Computed values

Ni₁₂GeB₅ (Immm) was studied in r2SCAN meta-GGA, where its cell volume per atom equals 9 Å3/atom. Within r2SCAN meta-GGA, ScInO₃ (Pnma) is found to have a cell volume per atom of 12 Å3/atom. Within r2SCAN meta-GGA, In₁₄GaSn (P4/mmm) is found to have a cell volume per atom of 26 Å3/atom. rock salt gallium(III) antimonide was studied in r2SCAN+SOC, where its cell volume per atom equals 24 Å3/atom. BeZn₂SeTeS (Cm) was studied in r2SCAN meta-GGA, where its cell volume per atom equals 22 Å3/atom. Within r2SCAN+rVV10, V₆MoSe₁₁S₃ (R3) is found to have a cell volume per atom of 20 Å3/atom. Within r2SCAN meta-GGA, FeNi₁₂Zn₃ (P4/mmm) is found to have a cell volume per atom of 11 Å3/atom. Within r2SCAN meta-GGA, Sc₆MgNi₂ (Immm) is found to have a cell volume per atom of 21 Å3/atom. Zr₃Co₂PdAl₃ (P6̄2m) was studied in DFT (PBEsol), where its cell volume per atom equals 16 Å3/atom. Ti7SiN8 (Fm-3m) was studied in r2SCAN meta-GGA, where its cell volume per atom equals 9 Å3/atom. Within r2SCAN+rVV10, C₁₂H₂₂Co₅O₁₄ (P1̄) is found to have a cell volume per atom of 9 Å3/atom. When C12H22Co5O14 (P-1) is measured, the volume is 9.26 Å³/atom (293 K, diffraction). Within PET-OMat-S+D3(BJ) (machine-learned potential), ordered Os₂Si₁.₅Ge₁.₅ (C222) is found to have a cell volume per atom of 15 Å3/atom. Within r2SCAN meta-GGA, Ta₂NbMo (P4/mmm) is found to have a cell volume per atom of 17 Å3/atom. Sc2HfGa (P4/mmm) was studied in SG4, where its cell volume per atom equals 20 Å3/atom. SbAlCl₆ (C2/m) (biaxial ε_∥ = +0.5%, (010) plane) was studied in CHGNet 0.3.0+D3(BJ) (machine-learned potential), where its cell volume per atom equals 28 Å3/atom. TaGaAs (P4/nmm) was studied in PET-OMat-S (machine-learned potential), where its cell volume per atom equals 17 Å3/atom. InGa2PBi2 (P3m1) was studied in PET-MAD-S 1.6 (machine-learned potential), where its cell volume per atom equals 30 Å3/atom. Within MACE-MPA-0 (machine-learned potential), NbNiSi (I4/mmm) is found to have a cell volume per atom of 14 Å3/atom. Within MACE-MPA-0 (machine-learned potential), ordered Sn₂.₅Ge₀.₅C₂ (Cm) is found to have a cell volume per atom of 18 Å3/atom. Within r2SCAN meta-GGA, La₂Co₂Zn₁₅ (R3̄m) is found to have a cell volume per atom of 16 Å3/atom. C4H16Cl6N2Sn (Pnnm) was studied in r2SCAN+rVV10, where its cell volume per atom equals 13 Å3/atom. Hf₃Mo₂C₂N₃ (R3m) (at a pressure of 5 GPa) was studied in HSE06 hybrid DFT, where its cell volume per atom equals 11 Å3/atom. TlCu₃S₂ (C2/m) was studied in BEEF-vdW, where its cell volume per atom equals 19 Å3/atom. Within r2SCAN meta-GGA, ZnBe2Te3 (Cc) is found to have a cell volume per atom of 24 Å3/atom. Within revPBE, double perovskite cesium sodium iron chloride is found to have a cell volume per atom of 31 Å3/atom. Measurements on it find a volume of 27.64 Å³/atom (300 K, diffraction). GaB4P4Sb (Imm2) was studied in DFT (PBEsol), where its cell volume per atom equals 14 Å3/atom. Within DFT (PBEsol), monoclinic lanthanum orthoniobate (biaxial ε_∥ = +1%, (010) plane) is found to have a cell volume per atom of 14 Å3/atom. As measured, unstrained LaNbO4 (C2/c) has a volume of 13.85 Å³/atom (diffraction). rock salt chromium mononitride was studied in PBE+U, where its cell volume per atom equals 9 Å3/atom. Experiment gives it a volume of 8.92 Å³/atom (diffraction). ZnInGaTe₂S₂ (P1) was studied in MACE-MPA-0 (machine-learned potential), where its cell volume per atom equals 28 Å3/atom. Within r2SCAN meta-GGA, Hf₃TaZn₂ (P4/mmm) is found to have a cell volume per atom of 19 Å3/atom. Within DFT (PBEsol), AgBiSe (Pnma) is found to have a cell volume per atom of 30 Å3/atom. AgCuGa4 (P4/mmm) was studied in HSE06 hybrid DFT, where its cell volume per atom equals 18 Å3/atom.